[DFT-LDA] K2 Te1 (space group Fm-3m): volume per atom = 42 Å3/atom; vs experiment: volume 46.50 Å³/atom (diffraction)
[WC] TaNbV3Mn (space group R3m), +1% biaxial strain in the (0001) plane: density of states within about 0.2 eV of the Fermi energy = 0.518 states/eV per atom
[r2SCAN+rVV10] half-Heusler MnRhSb: volumetric mass density = 8.28 g/cm3, E_compound − E_competing phases = 35 meV atom⁻¹, cohesive energy = 4.48 eV atom⁻¹, electronic density of states at the Fermi level N(EF) = 0.57 per eV per atom
[r²SCAN] CaLa2Si2Te2 (space group R-3m): computed VBM–CBM gap = 0.0 eV
[Stillinger-Weber (force field)] Cd1 Se2 Te1 Zn2 (space group P3m1): frequency of the lowest Γ-point optical mode (negative values denote imaginary frequencies) = 53.44 cm^-1
[r2SCAN+rVV10] cubic GeSe: formation energy = -0.2 eV atom⁻¹; vs experiment: GeSe (Pnma): formation enthalpy -50.3 kJ/mol, or -0.26066 eV/atom (298.15 K)
[r²SCAN] Bi1 Br1 Te1 (space group Pnma): optical permittivity ε_opt = 9.21
[r2SCAN+rVV10] Cs1 Cu1 Li2 S2 (space group I4/mmm): volumetric mass density = 3.42 g/cm3, E_compound − E_competing phases = 51 meV atom⁻¹, cohesive energy = 3.53 eV atom⁻¹
[r²SCAN] Ti2TaH2 (space group I4/mmm): volume per atom = 12 Å3/atom
[r²SCAN] C1 N1 Np1 Zr1 (space group P4/nmm): largest atomic magnetic moment = 2.87 Bohr magnetons, Js = 0.00 T, spin polarization ratio at the Fermi energy (absolute value) = 0.0 %, energetic preference for ferromagnetism over the lowest-lying alternative ordering = -5 meV per magnetic atom
[TPSS] ordered Ga0.5Al0.5N (space group P4/nmm): computed lowest direct band-gap energy E_dir = 2.316 eV
[r2SCAN+rVV10] SnI2 (space group Pnma) (remark: without LO-TO splitting): highest phonon wavenumber at q = 0 (without LO–TO splitting) = 148 cm^-1
[r²SCAN] MgZrF6 (space group Fm-3m): volume per atom = 16 Å3/atom
[PET-OMat-S (machine-learned potential)] fluorite-type PtAl2 (space group Fm-3m): volume per atom = 18 Å3/atom; vs experiment: volume 17.20 Å³/atom (diffraction)
[GGA-PBE] chalcopyrite AgGaSe2: formation energy = -0.5 eV atom⁻¹; vs experiment: formation enthalpy -239.4 kJ/mol (298 K, EMF)
[r2SCAN+rVV10] Cs2 P6 Sr1 (space group P6/m): net magnetization = 0.0 Bohr magnetons per atom
[r2SCAN+D4] Ga1 Pt2 Rh1 Te2 (space group R3m): net magnetization = 0.0 Bohr magnetons per atom
[GGA-PBEsol] Cu, +3% uniaxial strain along [111]: (ρλ)_ab = 6.582 10⁻¹⁶ Ω m², ρλ product along [001] = 6.659 10⁻¹⁶ Ω m², strain energy per atom = 6.458 meV atom⁻¹, uniaxial stress (tension positive) = 6.342 GPa
[GGA-PBEsol] rock-salt SnSe (space group Fm-3m): volumetric mass density = 6.250 g/cm3, average nearest-neighbor distance ⟨dNN⟩ = 2.972 Å, a-axis length = 5.945 Å, mean bond length between the Se site and its 6 nearest neighbours = 2.972 Å; vs experiment: a = 6.02 Å (halite, 298 K); SnSe (Pnma): density 6.13 g/cm³
[MEAM (force field)] Ti (space group P6/mmm), -0.5% biaxial strain in the (0001) plane: volume per atom = 18 Å3/atom; vs experiment: unstrained Ti (P63/mmc): volume 17.66 Å³/atom (diffraction)
[r²SCAN] RuB2-type OsB2, +2.4% biaxial strain in the (010) plane, other dimensions held: density of states within about 0.2 eV of the Fermi energy = 0.196 states/eV per atom, unscreened plasma energy averaged over polarisation directions = 4.470 eV, direction-averaged ρλ = 15.90 10⁻¹⁶ Ω m², strain energy per atom = 24.81 meV atom⁻¹, ⟨σ∥⟩ (tension positive) = 17.02 GPa
[r2SCAN+D3(BJ)] C1 Nb1 P1 Ti1 (space group P4/mmm) (remark: doubtful): stiffness matrix element C12 = 169.3 GPa
[WC] Br6 Fe1 Mg2 (space group Fm-3m): net magnetization = 0.5 Bohr magnetons per atom
[DFT-LDA] Mn (space group Fm-3m) (remark: doubtful): volume per atom = 10 Å3/atom; vs experiment: Mn (I-43m): volume 12.21 Å³/atom (298 K, diffraction)